## Sb2TeSe2 [R3m]
r2SCAN+rVV10 results
B<sub>0</sub>: 34 GPa

## Pd2 Pt2 V1 [P4/m, no. 83], superlattice with a 1 + 1 repeat
PET-OMat-S (machine-learned potential) results
B<sub>0</sub>: 208 GPa

## Cl1 Fe1 O1 [Pmmn, no. 59]
r2SCAN0, Reuss's bound, as under hydrostatic pressure results
B<sub>0</sub>: 14 GPa
measured: bulk modulus 45 GPa (Cl1 Fe1 O1 type, 6 K, XRD equation of state)

## Ba2 Ca1 [R-3m, no. 166]
r2SCAN meta-GGA results
B<sub>0</sub>: 10 GPa

## Mo3 Nb2 W1 [P4/mmm, no. 123]
PET-OMAD-S (machine-learned potential) results
B<sub>0</sub>: 226 GPa

## Pd2 Pt1 Rh1 [P6<sub>3</sub>/mmc, no. 194]
r2SCAN meta-GGA results
B<sub>0</sub>: 211 GPa

## C<sub>8</sub>H<sub>8</sub>CuN<sub>6</sub>O<sub>4</sub> [P2<sub>1</sub>/c, no. 14]
r2SCAN+rVV10 results
B<sub>0</sub>: 18 GPa

## C<sub>30</sub>H<sub>32</sub>N<sub>2</sub>O<sub>2</sub>S<sub>2</sub>Si<sub>2</sub> [P-1, no. 2]
r2SCAN+rVV10 results
B<sub>0</sub>: 11 GPa

## Mg5CdTeS2Se3 [Pmm2]
PET-OMat-S (machine-learned potential) results
B<sub>0</sub>: 61 GPa

## KCaAsO<sub>4</sub>·8H<sub>2</sub>O [Amm2, no. 38]
r2SCAN+rVV10 results
B<sub>0</sub>: 45 GPa

## szomolnokite (FeSO<sub>4</sub>·H<sub>2</sub>O) [C2/c, no. 15]
r2SCAN+U results
B<sub>0</sub>: 52 GPa
measured: bulk modulus 45 GPa (high-pressure diffraction)

## Ir1 Mn8 Nb3 [P3m1, no. 156]
r2SCAN meta-GGA results
B<sub>0</sub>: 109 GPa

## Ba2 Ir3 O8 [C2/m, no. 12]
MACE-MPA-0 (machine-learned potential) results
B<sub>0</sub>: 101 GPa

## Cu1 In3 Se5 [P1, no. 1]
r2SCAN+rVV10 results
B<sub>0</sub>: 38 GPa

## Ba6 Ir1 Sb1 [R3, no. 146]
r2SCAN meta-GGA results
B<sub>0</sub>: 9 GPa

## Be1 Cu1 Ga1 S3 [Cm, no. 8]
DFT (PBEsol) results
B<sub>0</sub>: 91 GPa

## Sr2Cu6P5 [I4/mmm]
r2SCAN meta-GGA results
B<sub>0</sub>: 99 GPa

## Y2CuAs [Amm2]
r2SCAN meta-GGA results
B<sub>0</sub>: 84 GPa

## O9 Sr3 Ti2 Zr1 [P-3m1, no. 164]
HSE06 hybrid DFT results
B<sub>0</sub>: 182 GPa

## Ga1 Mg1 N1 Sc2 [P4/mmm, no. 123]
r2SCAN meta-GGA results
B<sub>0</sub>: 109 GPa

## Ge1 Os1 Sc1 [P-62m, no. 189]
r2SCAN meta-GGA results
B<sub>0</sub>: 179 GPa

## Pt6 Tb1 Zr1 [P4/mmm, no. 123]
r2SCAN meta-GGA results
B<sub>0</sub>: 211 GPa

## Cu1 Ir2 Zr1 [P4/mmm, no. 123]
r2SCAN meta-GGA results
B<sub>0</sub>: 235 GPa

## S8 Ta2 Ti1 W1 [P2/m, no. 10]
rVV10 results
B<sub>0</sub>: 48 GPa

## S2 Se4 Si1 W2 [P-3m1, no. 164]
r2SCAN+rVV10 results
B<sub>0</sub>: 50 GPa

## GdF3 [Pnma]
r2SCAN meta-GGA results
B<sub>0</sub>: 126 GPa

## K12Hg2BiTe5 [R-3m]
r2SCAN+rVV10 results
B<sub>0</sub>: 15 GPa

## Ni1 Ru1 Sc4 [I422, no. 97], at 4 GPa
HSE06 hybrid DFT results
B<sub>0</sub>: 110 GPa

## Hf1 Ir1 Pt1 Zn1 [I-4m2, no. 119]
r2SCAN meta-GGA results
B<sub>0</sub>: 216 GPa

## Au1 Co1 N1 Sr2 [P4/mmm, no. 123]
HSE06 hybrid DFT results
B<sub>0</sub>: 73 GPa

## Fe2 Mn1 Rh3 Zr6 [Cmmm, no. 65]
MACE-MPA-0 (machine-learned potential) results
B<sub>0</sub>: 143 GPa

## Cu2 Mg1 Ru1 Y4 [R-3m, no. 166]
r2SCAN meta-GGA results
B<sub>0</sub>: 70 GPa